DFT results

Formula  Space group  Case  Method  Mean atomic volume [A^3/atom]  experiment
SmNiO3  Pnma  -  r2SCAN+U  10.9  volume 10.96 Å³/atom (diffraction)
tetragonal Sn2PdSrSi  #107  -  PET-OMat-S (machine-learned potential)  24.0  -
hexagonal SnPdZr  #186  -  MS-PBEl  20.0  SnPdZr (F-43m): volume 21.05 Å³/atom (diffraction)
MgCd3STe3  R3m  -  PBEsol+U  31.5  -
alpha-Ga2O3  -  -  MACE-MPA-0 (machine-learned potential)  10.0  Ga2O3 (C2/m): volume 10.44 Å³/atom (273 K, diffraction)
tetragonal Ti4Cr3  #139  -  r2SCAN  14.4  -
triclinic Cu2F3  #2  -  r2SCAN+U  12.6  -
monoclinic La6Ge2Se3S  #5  -  HSE06  28.7  -
orthorhombic Co2WTi3Ge3  #38  -  HISS  13.9  -
orthorhombic Zn2La6O6Te2Se3  #44  -  r2SCAN  22.0  -
rhombohedral Cr3Li3GeO8  #166  -  r2SCAN+U  9.4  -
hexagonal MoP  -  -  PBEsol  14.1  volume 14.35 Å³/atom (diffraction)
orthorhombic Sn2Sc  #63  -  r2SCAN  23.6  -
BiTe  Fm-3m  -  HSE06  33.1  volume 33.85 Å³/atom (diffraction)
tetragonal Cu4Si  #87  +0.5% uniaxial deformation along [110]  HSE12  12.0  -
ScPt2Zn  I4/mmm  -  r2SCAN  15.6  -
cubic Al2Mg3Si3O12  #230  -  PBE0  9.4  volume 9.36 Å³/atom (30 K, diffraction)
LaPtPO  P4/nmm  -  r2SCAN  18.1  -
Sc2Cu2GeSn  P3m1  -  SCAN  17.4  -
hexagonal In3RhNi2Mg3  #189  -  r2SCAN  17.0  -
monoclinic BaNpP2O8  #15  -  r2SCAN+U  13.2  -
hexagonal Cu3Fe2Ge  #194  -  MS2  12.2  -
hexagonal SnV  #191  -  r2SCAN  20.5  -
triclinic Ca2Al(OH)6I·2H2O  #1  -  r2SCAN+rVV10  11.3  -